Computed values

ordered Zr0.5Hf0.5C (space group P4/mmm, tetragonal)
functional: DFT-PBEsol
mean atomic volume: 12 Å³/atom

beta-Bi2Pd, -2.4% (001) biaxial strain
functional: PBE+D3(BJ)
mean atomic volume: 24 Å³/atom
measured: unstrained Bi2Pd (I4/mmm): volume = 24.46 Å³/atom (diffraction)

PbHgF6 (space group R-3, rhombohedral)
functional: DFT-PBEsol
mean atomic volume: 17 Å³/atom

RbHg2 (space group P63/mmc), no spin
functional: DFT-r2SCAN
mean atomic volume: 33 Å³/atom